Li2TlSbO4 (I-42m) / MACE-MPA-0 (machine-learned potential) / volume per atom 15.1 Å³ per atom
Zn<sub>2</sub>NaRbAs<sub>2</sub> (P-3m1) / LDA / volume per atom 23.2 Å³ per atom
La2Co3CuAs4 (P-4m2) / r2SCAN / volume per atom 17.2 Å³ per atom
Pb5Si3 (Amm2) / HSE06 / volume per atom 32.2 Å³ per atom
ScBr<sub>2</sub>I (Cmcm) / r2SCAN / volume per atom 34.1 Å³ per atom
C<sub>23</sub>H<sub>25</sub>NO<sub>4</sub> (P-1) / rVV10 (remark: doubtful: the cell isn't fully relaxed) / volume per atom 9.2 Å³ per atom; vs experimental value: volume = 9.66 Å³/atom (173 K, diffraction)
GeNb<sub>2</sub>MoO<sub>10</sub> (P-4) / r2SCAN+rVV10 / volume per atom 13.0 Å³ per atom
Co2Si3Ge (Pn-3m) / PET-OMat-S (machine-learned potential) / volume per atom 13.5 Å³ per atom
Au<sub>2</sub>Pd<sub>4</sub>Mn (P1) / r2SCAN / volume per atom 15.7 Å³ per atom
TiLa<sub>3</sub>N<sub>4</sub> (Pmn2<sub>1</sub>) / r2SCAN / volume per atom 18.7 Å³ per atom
ScMoN3 (Ama2), +1.5% biaxial strain in the (100) plane / MACE-MPA-0 (machine-learned potential) / volume per atom 13.5 Å³ per atom
Mg<sub>3</sub>Si<sub>9</sub>B<sub>36</sub>C (R3m) / r2SCAN / volume per atom 9.8 Å³ per atom
GaCa<sub>2</sub>SbO<sub>6</sub> (I4/m) / MACE-MPA-0 (machine-learned potential) / volume per atom 12.0 Å³ per atom
TiULiS<sub>4</sub> (Imma) / r2SCAN / volume per atom 21.9 Å³ per atom
InTlRb<sub>2</sub>O<sub>4</sub> (P2/m) / r2SCAN / volume per atom 16.2 Å³ per atom
LiYbAg2P2 (P-3m1) / PET-OMat-S (machine-learned potential) / volume per atom 17.3 Å³ per atom